First-principles data

crystal, space group, case, method, remark, result, measured
tetragonal Mg2SnP2Te, I-4m2, -, r2SCANh, -, computed least direct gap 1.60 eV; density 3.61 g/cm³; energy above competing phases 45 meV/atom, -
hexagonal rhenium diboride, -, at a pressure of 12 GPa, PBE, -, density of states within about 0.2 eV of the Fermi level 0.211 states/eV per atom, -
rock-salt scandium monosulfide, -, +3% (111) biaxial strain, RPBE, -, "resistivity times mean free path, ρλ (in the basal plane) 9.407 10⁻¹⁶ Ω m²; resistivity times mean free path, ρλ (along c) 9.446 10⁻¹⁶ Ω m²; energy relative to the unstrained cell 13.08 meV/atom; mean in-plane stress, positive in tension 3.840 GPa", -
tetragonal BaHI (barium hydride iodide), P4/nmm, -, HSE06, -, computed least direct gap 3.58 eV, -
orthorhombic TbCoGa, Pnma, nonmagnetic calculation, PBE, -, density 8.88 g/cm³; states at Fermi level 0.66 per eV per atom, -
cubic CeZr3, Pm-3m, -, PBE, -, formation energy 0.12 eV/atom, -
orthorhombic AuCd, Pmma, cell parameters taken from MgCd, LDA, -, density of states within about 0.4 eV of the Fermi level 0.301 states/eV per atom, -
tetragonal Cs5Zr2I2F11, I4/mmm, -, r²SCAN, -, density 3.79 g/cm³; energy above competing phases 53 meV/atom; cohesive energy 4.66 eV/atom, -
fcc palladium, -, -, PBEsol, -, density of states within about 0.2 eV of the Fermi level 2.120 states/eV per atom; mean Fermi velocity 2.958 10⁵ m/s; shear modulus (Hill average) 53.21 GPa; Young's modulus (Hill average) 146.8 GPa; elastic constant C11 245.6 GPa; elastic constant C12 182.9 GPa, "shear modulus = 43.6 GPa (fcc), Young's modulus = 113 GPa (fcc), C11 = 227.1 GPa (single crystal, 300 K), C12 = 177.1 GPa (single crystal, 293 K, ultrasonic)"
hexagonal Lu2Os3Be, P63/mmc, -, r²SCAN, -, density 15.69 g/cm³; energy above competing phases 30 meV/atom; cohesive energy 6.48 eV/atom; states at Fermi level 0.65 per eV per atom, -
trigonal SnSi2 (11-20) surface, P3m1, "8.3 Å slab, dangling bonds saturated with H", MACE-MPA-0 (machine-learned potential), -, surface energy relative to the bulk and H2 molecules 0.108 J/m², -
trigonal GeBrCl4, P-3, -, HSE06, -, computed band gap 2.42 eV, -
rhombohedral Be2UO5, R-3m, -, r2SCAN+rVV10, -, formation energy -2.93 eV/atom, -
rhombohedral KBi2FeO6, R3, -, HSE06, -, largest atomic moment 4.02 μB; magnetisation 0.00 T; lead of parallel spins over the best other order -57 meV per magnetic atom, -
monoclinic KMnO2, C2/m, -, r2SCAN+U, -, net magnetic moment 0.00 μB/atom, -
rhombohedral Cs4CaNi3F12, R-3m, -, r2SCAN+U, -, formation energy -2.92 eV/atom, -
rhombohedral LiInS2 (lithium thioindate), R3m, "(11-20) face, 7.5 Å thick film", PBEsol, -, computed smallest direct gap 2.511 eV, "bulk LiInS2 (orthorhombic, Pna21): band gap = 3.57 eV (direct)"
monoclinic Sn2Ge2Se3Te, Pm, -, PET-MAD-S 1.6 (machine-learned potential), doubtful: it includes the strain energy of another functional's geometry, formation energy -0.24 eV/atom, -
rhombohedral SnGeSSe, R3m, -, rSCAN, -, volume 24.5 Å³/atom, -
orthorhombic RbPbCl3 (rubidium lead trichloride), Pnma, -, PBEsol, -, density 4.07 g/cm³, -
3R-AgRhO2, -, -, HSE06, -, computed least direct gap 2.46 eV, -
orthorhombic Cu2ZnGeO4, Pmn21, -, r²SCAN, -, electronic permittivity by r2SCAN 6.07, -
KTl2CrCl6, R-3, -, r²SCAN, -, density 4.14 g/cm³; cohesive energy 3.18 eV/atom, -
Ir3Sn2S2, R-3m, -, PBEsol, -, lowest optical phonon at the zone centre (negative if imaginary) -35.00 cm⁻¹, -
perovskite MgCNi3, -, "(001) biaxial strain, ε_∥ = +2%, ε_⊥ = 0", PET-MAD-S 1.6 (machine-learned potential), -, "energy relative to the unstrained cell 9.944 meV/atom; mean in-plane stress, positive in tension 6.987 GPa", -
Co5Zn, P-3m1, -, r²SCAN, -, formation energy 0.02 eV/atom, -
hexagonal AlNbO4 (aluminum niobate), P6422, -, PBE, -, volume 19.7 Å³/atom, -
AuGa2, Fm-3m, at 5 GPa, PBE+D3, -, volume 18.0 Å³/atom, AuGa2 (Fm-3m) at ambient pressure: volume = 18.57 Å³/atom (diffraction)
HoCu3Cl6, R3, -, r²SCAN, -, "electronic permittivity 3.53; lowest optical vibration at Γ 38 cm⁻¹; highest vibration at Γ, with the longitudinal shift 340 cm⁻¹; mean frequency of the polar vibrations 63 cm⁻¹", -
triclinic Na5H5B6O14, P-1, -, r²SCAN, -, volume 9.8 Å³/atom, -
CuRhO(AsO4), C2/c, -, r²SCAN, -, largest atomic moment 0.63 μB; magnetisation 0.00 T; lead of parallel spins over the best other order -8.1 meV per magnetic atom, -
tetragonal Cs2MnVF6, P4/mmm, -, r2SCAN+U, -, largest atomic moment 4.29 μB; magnetisation 0.00 T; lead of parallel spins over the best other order -15 meV per magnetic atom, -